crystal; symmetry; system; method; result; expt.
FeLi4H6; Im-3m; -; DFT-r2SCAN; E_form -0.39 eV/atom; -
GaCa2AgTe4; I-42m; -; DFT-HSE06; calculated E_g 2.09 eV; -
PtFe2Sr3O9; P-3m1; -; r²SCAN+U; "worst-axis resistivity scaling figure of merit ρ_0 × λ 59.1 ×10⁻¹⁶ Ω m²; transport spin polarization P_t -16 %"; -
Au7Pd3; C2/m; -; DFT-r2SCAN; "nearest-neighbour bond length d(Pd–Au) 2.82 Å; minimum Au–Au interatomic distance 2.85 Å"; -
MoYbO4Cl; P-1; -; DFT-r2SCAN; "occupation n_5d per Yb atom 1.1; Yb 5d-band center vs. VBM (occupied states) -3.01 eV; occupation n_4f per Yb atom 13.1; Yb 4f-band center vs. VBM (occupied states) -1.55 eV; occupation n_4d per Mo atom 3.4; Mo 4d-band center vs. VBM (occupied states) -4.39 eV"; -
Y4SiPTeSe; Imma; C2/m order with 100% unlike pairs; TASK; mean density of states in a window of roughly ±0.4 eV centred on E_F 0.223 states/eV per atom; -
In7As2Sb5; R3m; -; MACE-MPA-0+D3(BJ) (machine-learned potential); volume 33.0 Å^3/atom; -
silver chromium diselenide; P-3m1; -; r²SCAN with spin–orbit coupling; "MAE per unit volume -0.055 MJ/m³; anisotropy energy E_ani -0.027 meV per magnetic atom; spin part of the magnetisation 0.44 T"; AgCrSe2 (hexagonal delafossite-type, polar R3m): saturation moment per atom 0.7 μB (single crystal, in a saturating field, pulsed-field magnetization)
W3Mo3Ge2; R32; 1 + 1 superlattice; WC; mean density of states in a window of roughly ±0.4 eV centred on E_F 0.487 states/eV per atom; -
Sr12Al14O33; I-4; Zn on Al's site; r²SCAN, against HSE06's band edges; "defect acceptor level above the valence band edge 1.22 eV; distance of the deepest charge transition level from the closer band edge 1.22 eV; defect PL peak position 0.39 eV; defect capture barrier E_b (classical) 0.03 eV"; -
Zn2Rh2Mg; C2/m; -; DFT-r2SCAN; "occupation n_4d per Rh atom 8.8; Rh 4d-band center vs. E_F (occupied states) -2.15 eV; occupation n_3d per Zn atom 10; Zn 3d-band center vs. E_F (occupied states) -7.24 eV"; -
Sn3Co2Ti3; P-62m; -; DFT-r2SCAN; "second-order elastic constant C11 197 GPa; second-order elastic constant C12 79.7 GPa; second-order elastic constant C13 77.4 GPa; second-order elastic constant C33 202 GPa; second-order elastic constant C44 80.6 GPa"; -